First-principles data

Calculations on Ta2Ti (space group #139) with DFT-r2SCAN yield a density of 12.78 g/cm³, a mean distance to the nearest neighbour of 2.825 Å, a lattice constant a of 3.332 Å, a lattice constant c of 9.591 Å and a mean distance from the Ta site to its 13 nearest neighbours of 3.009 Å.

With r²SCAN+rVV10, we obtain for V5SbO15 (space group #85) a density of 4.14 g/cm³, an energy above competing phases of 54 meV/atom and a cohesive energy of 5.63 eV/atom.

Calculations on the (12-32) surface of Co15Mn2Th2 (space group #166) with DFT-r2SCAN yield a surface energy of 2.16 J/m2.

Calculations on an O vacancy defect (Vac_O) in ZrHf3O8 (space group #2) (on the 2i (0.43, 0.35, 0.83) site) with r²SCAN with HSE06 band edges (remark: further charges may be stable) yield a transition level above valence band (+2/+1) of 3.47 eV, a transition level below conduction band (+2/+1) of 2.04 eV, a transition level above valence band (+1/0) of 4.05 eV and a transition level below conduction band (+1/0) of 1.46 eV.

With r²SCAN+U, we obtain for CoCrO4 (space group Cmcm) (at 600 K) a lattice thermal conductivity (a) of 5.2 W/(m K), a lattice thermal conductivity (b) of 3.6 W/(m K) and a lattice thermal conductivity (c) of 3.6 W/(m K).

With r²SCAN+rVV10 with HSE06 band edges, we obtain for LaCuOS(102) [P4/nmm] on top of Si(100) [Fd-3m] a valence offset (film less substrate) of -0.515 eV and a conduction offset (film less substrate) of 1.23 eV.

With DFT-HSE06, we obtain for Mo2CaO4 (space group #227) an electronic permittivity of 4.43, a refractive index of 2.10, a birefringence of 0.000, a reflectance below the gap of 0.126 and an electronic polarisability of 12.2 Å³ per formula unit.

Calculations on C4H4BrN2NaO3 (space group #15) with r²SCAN+rVV10 shifted to the HSE06 gap yield a refractive index at long wavelengths of 1.70, an electronic permittivity of 2.90, a refractive index at 589 nm of 1.73, a birefringence at long wavelengths of 0.193, a birefringence at 589 nm of 0.209 and a Abbe number of 34.

With r²SCAN+U shifted to the HSE06 gap, we obtain for MoAl2Ba3O8 (space group #164) a refractive index at 589 nm (across c) of 1.95 and a refractive index at 589 nm (along c) of 2.09.

With DFT-HSE06, we obtain for a F dopant on an O site (F_O) in glassy Ta–O (28.6 at.% Ta and 71.4 at.% O) (site average at EF = Ev, μ values from the F2 and O2 molecules) (remark: this method failed its lab check; a learned potential made the glass; the carrier often lies away from the defect) a formation energy (charge -1) of 5.11 eV.

With r²SCAN+rVV10, we obtain for MgNa6Br6Cl2 (space group #225) an electron density of states mass of 0.35 m_e, an effective density of conduction states at 300 K of 5.1e+18 per cm³, a distance to the next conduction band of 1.12 eV, a hole mass of 2.9 m_e, a hole density of states mass of 7.9 m_e and an effective density of valence states at 300 K of 5.6e+20 per cm³.

Calculations on ZnSiN2 (space group P41212) with DFT-r2SCAN yield a formation energy of -0.92 eV/atom.

With r²SCAN+rVV10, we obtain for W(110) [Pm-3n] on a GaAs(110) [F-43m] substrate a shortest distance across of 2.49 Å and an interface dipole of -0.33 eV.

With DFT-r2SCAN, we obtain for LuCsO2 (space group #166) a lowest optical phonon at the zone centre (negative if imaginary) of 53.07 cm⁻¹, a mean lattice thermal conductivity at 300 K of 7.180 W/(m K), a lattice thermal conductivity across the c axis at 300 K of 8.539 W/(m K), a lattice thermal conductivity along the c axis at 300 K of 4.462 W/(m K) and a mean lattice thermal conductivity at 300 K with a single isotope of each element of 7.182 W/(m K).

Calculations on chalcopyrite GaAgTe2 ([100], [001] shear strain component = +3.6%) with DFT-HSE06 yield a computed smallest direct gap of 1.142 eV, an energy relative to the unstrained cell of 3.109 meV/atom and a shear stress of 0.895 GPa. As measured, unstrained GaAgTe2 (I-42d) has a band gap of 1.32 eV.

With DFT-r2SCAN, we obtain for TaZr2B6 (space group #191) a formation energy of -0.94 eV/atom.